Calculated properties

SevenNet-l3i5 (machine-learned potential) gives LaTeSe2O [P4/nmm] an average volume per atom of 24.3 Å³/atom.
r2SCAN+rVV10 predicts that GaAlTe2 [R3m] has an average volume per atom of 30.8 Å³/atom.
Experiment gives BiCdO2Cl (P21/m) a volume of 18.65 Å³/atom (293 K, diffraction). revPBE gives BiCdO2Cl [P21/m] (remark: it relaxed far from the starting structure) an average volume per atom of 22.5 Å³/atom.
r²SCAN predicts that BaMgAg [Pnma] has an average volume per atom of 30.9 Å³/atom.
r²SCAN predicts that Pd2NbIn [P4/mmm] has an average volume per atom of 16.8 Å³/atom.
r²SCAN predicts that MAX-phase Mo2GaC ([1-100] axis strained uniaxially by +2%) has an average volume per atom of 13.3 Å³/atom.
In the lab, unstrained MgTe (P63mc) shows a volume of 33.00 Å³/atom (diffraction). PBEsol predicts that NiAs-type MgTe ([11-20] axis strained uniaxially by -1%) has an average volume per atom of 25.7 Å³/atom.
r²SCAN gives Nb3Mn4B7 [Cmcm] an average volume per atom of 9.6 Å³/atom.
Experimentally, unstrained TiCo2 (Fd-3m) has a volume of 12.55 Å³/atom (diffraction). MS-PBEl gives C15 TiCo2 [Fd-3m] (under biaxial strain of +1% in the (110) plane) an average volume per atom of 12.0 Å³/atom.
r2SCAN+rVV10 predicts that Ba3SnI2 [C2/m] has an average volume per atom of 45.8 Å³/atom.
r²SCAN gives Mg4NiZn3 [P4/mmm] an average volume per atom of 16.3 Å³/atom.
vdW-DF-cx gives SiSe [Cmc21] an average volume per atom of 23.9 Å³/atom.
r2SCAN+rVV10 predicts that Na2ScPuTe4 [P2/m] has an average volume per atom of 30.5 Å³/atom.
r²SCAN predicts that Sc5Ni4Ga [P4/mmm] has an average volume per atom of 16.2 Å³/atom.
r²SCAN gives Zr2Au4Mg3 [P-3m1] an average volume per atom of 19.1 Å³/atom.
PBEsol predicts that CaMg2Cu4 [I4/mmm] has an average volume per atom of 16.5 Å³/atom.
r²SCAN predicts that RbNaAgH3 [P21/m] has an average volume per atom of 19.3 Å³/atom.
revPBE+D3 predicts that Co2MnGe [Fm-3m] has an average volume per atom of 11.3 Å³/atom.
In experiments on GeO2 (P42/mnm), the volume is 9.26 Å³/atom (diffraction). rigid-ion Morse (force field) gives GeO2 [C2/m] an average volume per atom of 24.0 Å³/atom.
r2SCAN+rVV10 predicts that Ag(PF6)2 [P-1] has an average volume per atom of 11.8 Å³/atom.
PBEsol gives MgCd2HgSTe3 [Pm] an average volume per atom of 31.5 Å³/atom.
PBEsol predicts that CsPbO6I [P312] (at 20 gigapascals) has an average volume per atom of 14.0 Å³/atom.
r2SCAN+U predicts that MgCoTi(AsO4)3 [R3c] has an average volume per atom of 13.2 Å³/atom.
In the lab, Ga4SnS7 (Pc) shows a volume of 22.91 Å³/atom (293 K, diffraction). r²SCAN predicts that Ga4SnS7 [Pc] has an average volume per atom of 23.5 Å³/atom.